crystal & symmetry & functional & mean atomic volume of the MLFF-optimized structure [Å3/atom] & formation energy from a machine learning potential at its own optimized geometries [eV per atom] & energy relative to competing phases from a machine-learning potential at its own optimized geometries [meV atom⁻¹] & measured \\
\hline
CuSi2O5 & C2/c & the learned potential PET-MAD, at its own relaxed structure and not DFT's & 10.63 & -2.302 & 141 & - \\
Mn2Cr2Ge2C & I4/mmm & the learned potential PET-OMATPES, at its own relaxed structure and not DFT's & 13.95 & -0.172 & 38 & - \\
Pt3Ni2EuH4 & P3m1 & the learned potential PET-OMATPES, at its own relaxed structure and not DFT's & 11.58 & -0.287 & 89 & - \\
Mn4Cs3F17 & P4mm & the learned potential PET-OMATPES, at its own relaxed structure and not DFT's & 20.56 & -2.822 & 111 & - \\
Th3Be2Si3O & P-62m & the learned potential PET-MAD, at its own relaxed structure and not DFT's & 20.14 & -1.129 & 128 & - \\
NiK2As2 & Cmcm & the learned potential PET-OMATPES, at its own relaxed structure and not DFT's & 27.76 & -0.407 & 163 & volume = 26.32 Å³/atom (diffraction) \\
Bi4PdLaNa2 & P4/nmm & the learned potential PET-MAD, at its own relaxed structure and not DFT's & 27.62 & -0.603 & 5 & - \\
Tl2PtCaBa4 & Fmmm & the learned potential PET-MAD, at its own relaxed structure and not DFT's & 39.12 & -0.556 & 44 & - \\
CdHgPtCs2 & Immm & the learned potential PET-MAD, at its own relaxed structure and not DFT's & 34.37 & -0.306 & -13 & - \\
Th3Ba2N4 & P63mc & the learned potential PET-MAD, at its own relaxed structure and not DFT's & 21.63 & -1.375 & 73 & - \\
InGd3O6 & C2/m & the learned potential PET-OMATPES, at its own relaxed structure and not DFT's & 14.00 & -3.232 & 30 & - \\
Ni2CuNaS4 & P42/mmc & the learned potential PET-OMATPES, at its own relaxed structure and not DFT's & 16.14 & -0.385 & 218 & - \\
InPtMg & F-43m & the learned potential PET-MAD, at its own relaxed structure and not DFT's & 21.15 & -0.685 & 12 & - \\
Sn2In3Zr4N3 & P-3m1 & the learned potential PET-MAD, at its own relaxed structure and not DFT's & 18.58 & -1.011 & 79 & - \\
NbZr3CN3 & Pm-3m & the learned potential PET-MAD, at its own relaxed structure and not DFT's & 12.06 & -1.516 & 105 & - \\
Ba3Sr2Fe3O12 & R3m & the learned potential PET-OMATPES, at its own relaxed structure and not DFT's & 14.04 & -2.342 & -10 & - \\
UNCl2 & Immm & the learned potential PET-OMATPES, at its own relaxed structure and not DFT's & 25.05 & -1.825 & 121 & - \\
NaCl & R3m & the learned potential PET-MAD, at its own relaxed structure and not DFT's & 33.98 & -2.008 & 95 & NaCl (Fm-3m): volume = 22.19 Å³/atom (diffraction), formation enthalpy = -411.15 kJ/mol (298.15 K) \\
K2Ti3CuAs4 & C222 & the learned potential PET-MAD, at its own relaxed structure and not DFT's & 24.10 & -0.770 & 94 & - \\
ZrCaSe3 & Pnma & the learned potential PET-MAD, at its own relaxed structure and not DFT's & 24.91 & -1.809 & 67 & - \\
Lu2BiI2 & P-3m1 & the learned potential PET-MAD, at its own relaxed structure and not DFT's & 34.63 & -1.141 & 45 & - \\
ScMnO4H2 & Fdd2 & the learned potential PET-OMATPES, at its own relaxed structure and not DFT's & 8.89 & -2.225 & 32 & - \\
AcAlGe & Imma & the learned potential PET-MAD, at its own relaxed structure and not DFT's & 26.32 & -0.547 & 55 & - \\
Bi4Th2CaTe & I4/mmm & the learned potential PET-MAD, at its own relaxed structure and not DFT's & 32.39 & -0.886 & 72 & - \\
FeBaTe2O6 & R-3 & the learned potential PET-OMATPES, at its own relaxed structure and not DFT's & 16.38 & -1.397 & 313 & - \\
Pd5KB2 & P2/c & the learned potential PET-MAD, at its own relaxed structure and not DFT's & 15.38 & -0.132 & 121 & - \\
AuSe2 & Pa-3 & the learned potential PET-MAD, at its own relaxed structure and not DFT's & 22.75 & 0.016 & 99 & - \\
Th2BiO2 & I4/mmm & the learned potential PET-MAD, at its own relaxed structure and not DFT's & 21.01 & -2.893 & -72 & - \\
Ga3Ca2SiH2 & P4mm & the learned potential PET-MAD, at its own relaxed structure and not DFT's & 17.32 & -0.419 & 82 & - \\